DFT results

FeBr2 [#122]
functional: r2SCAN+U+rVV10
calculated Eg (direct): 2.73 eV

CrRb2Cl4 [#64]
functional: r2SCAN+U
calculated Eg (direct): 1.50 eV

AlNi2SrO6 [#2]
functional: DFT-r2SCAN
calculated Eg (direct): 0.62 eV

TaRbO3 [#99]
functional: DFT-r2SCAN
calculated Eg (direct): 3.84 eV

HfCuNaSe2S [#63]
functional: DFT-HSE06
calculated Eg (direct): 1.33 eV
calculated Eg (with SOC): 1.20 eV

La2Ba2N3Br [#166]
functional: DFT-HSE06
calculated Eg (direct): 1.39 eV

CaAl2O(BO3)2 [R32]
functional: DFT-HSE06
calculated Eg (direct): 6.53 eV

NbO4Cl [#9]
functional: r2SCAN+rVV10
calculated Eg (direct): 2.41 eV

CsAlF4 [P4/mmm]
functional: DFT-HSE06
calculated Eg (direct): 9.83 eV
crystal density: 4.28 g/cm^3
E_hull (compound itself excluded from the hull): 14 meV per atom

PtSrO3 [#63]
functional: DFT-r2SCAN
calculated Eg (direct): 1.42 eV

ordered Ge0.5Si1.5MoN4 [#6]
functional: DFT-HSE06
calculated Eg (direct): 2.45 eV

Hg3AsSe4Br [#186]
functional: HSEsol
calculated Eg (direct): 2.19 eV
calculated Eg (with SOC): 1.91 eV
crystal density: 7.24 g/cm^3
E_hull (compound itself excluded from the hull): -9 meV per atom
experiment: band gap 2.1 eV (optical absorption)

SnPbF8 [#65]
functional: DFT-HSE06
calculated Eg (direct): 4.07 eV

MnLi2TeO6 [#163]
functional: DFT-PBE
calculated Eg (direct): 1.84 eV

Be4Cl3F5 [#1]
functional: DFT-HSE06
calculated Eg (direct): 8.06 eV

Na2H(OH) [Pmmn]
functional: DFT-HSE06
calculated Eg (direct): 5.56 eV

scheelite-type CrSrO4
functional: DFT-HSE06
calculated Eg (direct): 3.92 eV

Ca2PBr [R-3m]
functional: DFT-HSE06
calculated Eg (direct): 2.65 eV

HfAuNaF6 [#174]
functional: DFT-HSE06
calculated Eg (direct): 3.78 eV

Ga2Ni2O5 [#12]
functional: r2SCAN+U
calculated Eg (direct): 2.26 eV

ZnPb2F6 [#139]
functional: DFT-HSE06
calculated Eg (direct): 6.20 eV

WPbBaO5 [#12]
functional: DFT-HSE06
calculated Eg (direct): 3.80 eV

BiNaK2 [#225]
functional: DFT-HSE06
calculated Eg (direct): 0.27 eV

Bi2LaO4Cl [#123]
functional: HSE06+D3
calculated Eg (direct): 2.69 eV
calculated Eg (with SOC): 1.96 eV
crystal density: 8.02 g/cm^3
E_hull (compound itself excluded from the hull): -51 meV per atom
experiment: Bi2LaO4Cl (P21/c): band gap 2.79 eV (powder, optical absorption edge)

YCuSe2 [P3m1]
functional: DFT-HSE06
calculated Eg (direct): 2.54 eV
crystal density: 5.49 g/cm^3
E_hull (compound itself excluded from the hull): 8 meV per atom
experiment: YCuSe2 (trigonal, P-3): density 5.57 g/cm³ (X-ray)

Rh2ZnSe4 [#227]
functional: DFT-HSE06
calculated Eg (direct): 1.50 eV

AlLu3O6 [#14]
functional: DFT-HSE06
calculated Eg (direct): 6.59 eV
crystal density: 9.32 g/cm^3
E_hull (compound itself excluded from the hull): 108 meV per atom

TcBa2LiO6 [#225]
functional: DFT-HSE06
calculated Eg (direct): 2.30 eV

PdHgCs2Cl6 [#139]
functional: DFT-HSE06
calculated Eg (direct): 3.05 eV
crystal density: 4.09 g/cm^3
E_hull (compound itself excluded from the hull): 6 meV per atom

Cu3Ba4TlO8 [#139]
functional: r2SCANh
calculated Eg (direct): 2.01 eV
crystal density: 6.72 g/cm^3

Ca3SiN3 [#148]
functional: DFT-HSE06
calculated Eg (direct): 1.37 eV

VO5As [#85]
functional: r2SCAN+U+rVV10
calculated Eg (direct): 2.65 eV